Calculated properties

With DFT-PBEsol, we obtain for tetragonal As4 Co3 Ga4 Mn1 O12 Sr8 (P4̄2m, #111) a cell volume per atom of 15 Å³ per atom.
With r2SCAN + SOC, we obtain for valence-band holes in orthorhombic LiMgN a thermopower at 600 K for a doping level of 1e+18 cm⁻³ of 795 uV/K, a thermopower at 600 K for a doping level of 1e+19 cm⁻³ of 597 uV/K, a thermopower at 600 K for a doping level of 1e+20 cm⁻³ of 401 uV/K and a thermopower at 600 K for a doping level of 1e+21 cm⁻³ of 217 uV/K.
With r2SCAN with HSE06 band edges, we obtain for a Ti(Nb) center in orthorhombic Ag1 Nb3 O8 (Ibam, #72) (8j site at (0.24, 0.23, 0)) a number of unpaired electrons (q = +1) of 0.00, a number of unpaired electrons (q = 0) of 1 and a number of unpaired electrons (q = -1) of 0.00.
Calculations on PdPt9Zn2 (P4/mmm) with DFT (r2SCAN) yield an interband imaginary permittivity ε″ at 0.5 eV of 150, an interband imaginary permittivity ε″ at 0.75 eV of 101, an interband imaginary permittivity ε″ at 1 eV of 71, an interband imaginary permittivity ε″ at 1.25 eV of 47, an interband imaginary permittivity ε″ at 1.5 eV of 34 and an interband imaginary permittivity ε″ at 2 eV of 22.
Calculations on monoclinic Sc1 Te4 Zr1 (P2/m, #10) with DFT (r2SCAN) yield a crystallographic density Dx of 5.64 g cm⁻³, an energy relative to competing phases of 60 meV atom⁻¹, an E_coh of 4.21 eV/atom and a density of states at the Fermi energy of 0.36 per eV per atom.
Calculations on tetragonal Mg1 Mn1 Pd6 (I4mm, #107) with DFT-PBEsol yield a c13 of 142.4 GPa, a c33 of 205.4 GPa, a c44 of 89.81 GPa, a maximum atom-resolved spin moment of 3.921 μ_B, a νH of 0.341 and a longitudinal wave speed cL in a polycrystal of 4.885 km/s.
With rev-vdW-DF2, we obtain for monoclinic Au2 Bi1 Ge2 Sb1 (Pm, #6) (remark: doubtful: it includes the strain energy of another functional's geometry) a ΔE_mix vs. P3m1 AuGeBi and P3m1 AuGeSb of 3.157 meV atom⁻¹.
With r2SCAN+rVV10, we obtain for Tl2PtCl6 (Fm-3m) a cell volume per atom of 25 Å³ per atom. Measurements on Tl2PtCl6 (Fm-3m) find a volume of 25.79 Å³/atom (diffraction).
Calculations on rhombohedral Al3 As5 B2 (R3m, #160) (using the Al₃B₂P₅ cell parameters) with DFT (r2SCAN) yield a ⟨dNN⟩ of 2.154 angstrom and an average distance from the As site to its first coordination shell of 2.208 angstrom.
With rVV10, we obtain for an Ag(V) center (4-fold site) in beta-V₂O₅ (substitution level 1/8) (remark: doubtful: the cell isn't fully relaxed) a ΔE_sub of 10.1 eV.
With DFT (r2SCAN), we obtain for tetragonal In2 Rh1 Ru1 (P4/mmm, #123) a Drude plasma energy ħΩ_p of 4.94 eV, an RMS Fermi velocity of 6.37 ×10⁵ m/s, a λ × ρ0 of 13.9 ×10⁻¹⁶ Ω m², an ωp,min of 4.77 eV, a maximum plasma frequency of 5.02 eV and a product of resistivity and electron mean free path along the most favourable axis of 13.7 ×10⁻¹⁶ Ω m².
With DFT (r2SCAN), we obtain for tetragonal Ga2 Pt1 Rh1 (P4/mmm, #123) a main component Vzz of the EFG tensor at Rh of 3.25 ×10²¹ V/m², an asymmetry parameter η of the Rh EFG tensor of 0.00, a main component Vzz of the EFG tensor at Ga of -3.49 ×10²¹ V/m², an asymmetry parameter η of the Ga EFG tensor of 0.36, a Ga NQCC (absolute value) of 14.4 MHz and a highest pure quadrupole resonance frequency of gallium of 7.36 MHz.
With DFT-PBEsol, we obtain for orthorhombic Ba1 Ga2 Pt2 Sn4 Sr1 (Amm2, #38) a longitudinal wave speed cL in a polycrystal of 3.639 km/s, a shear sound speed (polycrystalline) of 1.920 km/s and a ΘD (elastic) of 221.1 K.
Calculations on tetragonal F3 K1 Li2 (I4/mmm, #139) with DFT-PBEsol (remark: doubtful: the cell is unstable against strain in DFT) yield a c11 of 56.83 GPa, a c12 of 101.5 GPa, a c13 of 15.22 GPa, a c33 of 90.59 GPa and a c44 of 17.76 GPa.
Calculations on monoclinic Cu3 Ho1 O8 Pb2 Sr2 (P2₁/c, #14) with hybrid DFT (HSE06) (remark: 4f levels left out) yield a calculated smallest direct gap of 2.45 eV and a bandgap calculated with spin–orbit coupling (SOC) of 2.40 eV.
Calculations on FrRuS2 (Immm) with r2SCAN+rVV10 yield a magnetic moment per atom of 0.0 μB/atom.